* TiHfBr₆ in #162: PBEsol+DMFT largest screened d-shell local moment in the paramagnetic phase 1.563 μB, maximum instantaneous local moment of a d shell 1.905 μB
* B2 CuY: r2SCAN (remark: metallic, and in good metals electrons carry most of the heat) electronic contribution to the thermal conductivity at room temperature (Wiedemann–Franz law) 38 W m⁻¹ K⁻¹, B/G ratio 2.01, speed of sound (longitudinal) 4.52 km s⁻¹, transverse speed of sound 2.47 km s⁻¹, mean sound speed 2.76 km s⁻¹, Debye temperature TD 299 K, κ_min 0.70 W m⁻¹ K⁻¹; vs measured: CuY (Pnma): Debye temperature = 260 K (calorimetric, calorimetry 2-80 K)
* SmRb₅O₄ in #59: r²SCAN+rVV10 VB1–VB2 splitting 0.03 eV
* LiBe4In4Al5Si6N20 in Pc: r2SCAN net magnetization 0.00 μ_B/atom
* Mn₂La₂O₃Se₂ in #139, (001) surface, terminated by a half layer of Se, with La beneath, from the bulk band edges: HSE06 conduction band minimum below the vacuum level 3.43 eV
* GaAlZn₃CdNa₂O₈ in #1: MACE-MPA-0 (machine-learned potential) lowest optical-branch frequency at the BZ center (negative for an imaginary mode) 79.80 cm⁻¹
* Cs2PdI2Cl2 in Pmm2: r²SCAN with spin–orbit coupling hole-band spin splitting 0.00 meV, linear spin-splitting coefficient for holes 0.07 eV Å, conduction-band spin splitting 0.00 meV
* PaLiCl₅ in #15: r²SCAN+rVV10 Vzz at the Li nucleus -0.029 ×10²¹ V/m², EFG asymmetry parameter η at the Li site 0.41, size of the Li NMR quadrupolar coupling CQ 0.028 MHz, maximum lithium nuclear quadrupole resonance (NQR) frequency 0.015 MHz
* Ca₅SrP₃At₃ in #8, under 1.5 GPa: r2SCAN lowest optical-branch frequency at the BZ center (negative for an imaginary mode) 54.34 cm⁻¹, ε∞ (isotropic average) 5.807, static refractive index n(0) averaged over directions 2.410
* C₄H₆N₂O in #43: HSE06 calculated minimum direct band gap 5.09 eV, calculated band gap with SOC 5.09 eV
* Al₆TaTi in #123: r2SCAN reflectance at 450 nm 58 %, reflectance at 550 nm 54 %, reflectance at 633 nm 51 %, reflectance at 650 nm 51 %
* LaCrZr2N4 in Cmcm: r2SCAN C11 333 GPa, C12 139 GPa, C13 107 GPa, C22 381 GPa, C23 116 GPa, C33 338 GPa
* Be₂PN₃ in #36: r2SCAN VB1–VB2 splitting 0.51 eV
* C₉H₁₃Cl₂CuN₃ in #2: r²SCAN+rVV10 n-type DOS effective mass 17 m₀, Nc at room temperature 1.7e+21 per cm³, energy distance to the next-lowest conduction band with the same spin orientation 0.23 eV, hole effective mass 46 m₀, effective hole mass for density of states calculations 14 m₀, valence-band effective DOS at room temperature 1.3e+21 per cm³
* AlLa₁₄Ca in #123: r2SCAN net magnetization 0.00 μ_B/atom
* In₄AsP₃ in #38, hydrogen interstitial: HSE06 (0/1+) charge transition level above the VBM 1.10 eV, (0/1+) charge transition level below the CBM 0.00 eV
* ReV₂H in #119: r2SCAN r2SCAN square-wire resistivity ρ (w = 8 nm, T = 300 K) 25.3 uOhm cm
* SnBa in #63: r²SCAN with spin–orbit coupling (remark: The undoped crystal's own electrons and holes change the coefficient by 10 μV/K or more up to 10²⁰ per cm³ at 300 K, up to 10²⁰ at 600 K and up to 10²¹ at 900 K, and the second set's often at heavier doping and lower temperature too. Those values, of which some even have their sign reversed, hang on the overlap, and on giving electrons and holes the same relaxation time. r2SCAN can close a real gap. HSE06 gives these bands no gap) intrinsic conductivity per unit relaxation time (σ/τ) at room temperature 54 ×10¹⁸ per Ω m s, intrinsic conductivity per unit relaxation time (σ/τ) at T = 600 K 57 ×10¹⁸ per Ω m s, intrinsic conductivity per unit relaxation time (σ/τ) at T = 900 K 60 ×10¹⁸ per Ω m s
* Zr5PdIn4 in P4/mmm: r2SCAN (remark: metallic, and in good metals electrons carry most of the heat) B/G ratio 2.10, speed of sound (longitudinal) 4.65 km s⁻¹, transverse speed of sound 2.51 km s⁻¹, mean sound speed 2.80 km s⁻¹, Debye temperature TD 301 K, κ_min 0.70 W m⁻¹ K⁻¹
* Pd₁₂P₅ in #87: r2SCAN unscreened Drude plasma energy 3.29 eV, lowest bare plasma energy over all polarisations 3.15 eV, position of the lowest plasmon resonance 16.74 eV, −Re(ε)/Im(ε) at a wavelength of 633 nm 0.02, solar-weighted absorptance of an optically thick sample 44 %, visible light transmission (VLT) through a 10 nm film 26 %
* RaZnCO₃F₂ in #176: r²SCAN shifted to the HSE06 gap refractive index at 589 nm (E ⊥ c) 1.70, index of refraction along c at a wavelength of 589 nm 1.60
* VNi₁₅Si₈O₃₂ in #8: r²SCAN+U cell volume per atom 10.2 A^3/atom
* LaOS in #64, neutral vacant sulfur site, at the S-rich extreme: r2SCAN defect formation energy without geometry optimisation 1.38 eV, net moment change 0.0 μB
* GaMn₂Hf₂ in #127: r²SCAN with spin–orbit coupling m_orb(Mn) for M ∥ [110] -0.016 μB
* film of InSe(0001) (P6₃/mmc) on ZnP₂(001): r²SCAN+rVV10 W_sep 0.27 J/m2, shortest nearest-neighbour distance across the interface 2.90 Å, interface dipole -0.22 eV
* Pt₂IrRhLa₆ in #146: r2SCAN nearest-neighbour La–Ir distance 2.90 Å, nearest-neighbour La–Rh distance 2.91 Å, nearest-neighbour La–Pt distance 2.97 Å
* Cs3ZnCl5 in I4/mcm, electrons: r²SCAN with spin–orbit coupling thermoelectric power (TEP) at room temperature with doping of 1e+18 per cubic centimetre -393 uV/K, thermoelectric power (TEP) at room temperature with doping of 1e+19 per cubic centimetre -204 uV/K, thermoelectric power (TEP) at room temperature with doping of 1e+20 per cubic centimetre -64 uV/K
* Al₂AuPd in #164: LDA cell volume per atom 16.9 A^3/atom
* Al₃Zn₄Rh₄Ir₄Ge in #111: r2SCAN crystal density 12.38 g cm⁻³, mean nearest-neighbour distance 2.570 Å, cell length a 5.982 Å, unit-cell parameter c 5.979 Å, average nearest-neighbor distance at the 14-coordinate Ge site 2.750 Å
* film of hexagonal NbN(101̄0) on SiC(110) (F4̄3m): r²SCAN+rVV10 (remark: this method failed a lab check: work of separation) W_sep 3.22 J/m2
* La₄O₄Se₂S in #38, conduction-band electrons: HSE06 with spin–orbit coupling maximum power factor divided by relaxation time at room temperature with a Seebeck coefficient magnitude of at least 100 μV/K 11 ×10¹⁰ W/(m K² s)
* Cu₅PtPd₂ in #139: r2SCAN L* 84, CIELAB a* 0.00, b* 7, CIELAB chroma C* 7